Simulation summary

crystal  space group  system  method  remark  result  measured
Ba3TeO6  R-3  at 300 K  r2SCAN  -  a-axis lattice thermal conductivity of a single 100 nm grain 2.0 W/(m K); b-axis lattice thermal conductivity of a single 100 nm grain 2.0 W/(m K); κL along c in a single 100 nm grain 1.8 W/(m K)  -
rhombohedral B6 Cr1 O18 Sc1 Sr6  R-3  -  r²SCAN+U  -  electron effective mass mn* (density of states) 6.1 mₑ; effective density of states in the conduction band at room temperature 3.8e+20 per cm³; ΔE to next CB (same spin) 0.00 eV; energy separation to the opposite-spin conduction band minimum 0.62 eV; mh 24 mₑ; density of states effective mass of holes 14 mₑ  -
(110)-oriented tetragonal Cu1 Pt5 W4 surface  P4/mmm  slab thickness = 7.7 Å  HISS  -  workfunction 4.84 eV  -
monoclinic P11 Tl3  Cm  -  HSE06  -  computed band gap 0.84 eV  -
MgAl2Te4  I-4  at 300 K  r²SCAN+rVV10  -  a-axis lattice thermal conductivity of a single 100 nm grain 2.7 W/(m K); b-axis lattice thermal conductivity of a single 100 nm grain 2.7 W/(m K); κL along c in a single 100 nm grain 3.4 W/(m K)  -
monoclinic O2 Pd1 Ti1  Pm  -  r²SCAN+U  the magnetic order is undecided  maximum on-site magnetic moment 0.49 μB; saturation magnetization 0.09 T; magnitude of the spin polarization at the Fermi level 57 %; ferromagnetic stabilization energy relative to the lowest competing magnetic order 0.0 meV per magnetic atom  -
B6O  Cmcm  -  r2SCAN  -  K/G 1.06; longitudinal wave velocity 14.2 km/s; transverse elastic wave velocity vt 9.19 km/s; average acoustic velocity 10.1 km/s; ΘD 1548 K; minimum lattice contribution to the thermal conductivity 4.8 W/(m K)  -
cubic Al2 C1 Hf3 Ni1  Fd-3m  -  r2SCAN  -  zz component of the C electric-field-gradient tensor in its principal axis system -0.32 ×10²¹ V/m²; EFG asymmetry parameter η at the C site 0.00  -
rhombohedral ordered Mg0.5Hg0.5O  R-3m  negative charge carriers (e⁻)  r²SCAN + SOC  -  900 K Seebeck coefficient when doped to 1e+18 carriers per cubic centimeter -704 μV K⁻¹; 900 K Seebeck coefficient when doped to 1e+19 carriers per cubic centimeter -506 μV K⁻¹; 900 K Seebeck coefficient when doped to 1e+20 carriers per cubic centimeter -309 μV K⁻¹; 900 K Seebeck coefficient when doped to 1e+21 carriers per cubic centimeter -129 μV K⁻¹  -
(110)-oriented cubic Fe1 Ga1 Mn2 surface  Fm-3m  slab thickness = 8.2 Å  SOGGA  -  workfunction 4.60 eV  -
orthorhombic ordered CdSe0.75S0.25  Pmn21  -  r²SCAN+rVV10  -  average frequency weighted by the Cd partial VDOS 99 cm-1; average frequency weighted by the Se partial VDOS 148 cm-1; average frequency weighted by the S partial VDOS 247 cm-1  -
LiNiPO4  Pnma  -  r²SCAN+D4  -  Ni spin magnetic moment ms 1.67 μB  ordered moment = 2.2 μB (for Ni, give or take 0.2, at 5 K, by neutron diffraction, on a single crystal)
tetragonal C2 N2 Zn1  I-42d  -  MACE-MPA-0+D3(BJ) (machine-learned potential)  doubtful: it relaxed to a cell whose proportions differ from the given one's by over 8%  volume 19.6 A^3/atom  -
orthorhombic Ga1 O4 Sc1 Zn1  Imma  evaluated at temperature T = 300 K  r2SCAN  -  phonon frequency below which 50% of the heat is carried 67 cm-1; phonon frequency below which 90% of the heat is carried 181 cm-1  -
triclinic C12H17ClO3  P-1  -  r²SCAN+rVV10  -  chlorine 3p occupation number per atom 5.2; occupied Cl 3p band center relative to the valence band maximum -2.26 eV  -
tetragonal germanium disulfide  P42/nmc  -  GW (G0W0@HSE06)  -  computed band gap 3.09 eV  GeS2 (amorphous): optical gap = 3.07 eV (298 K, Tauc gap)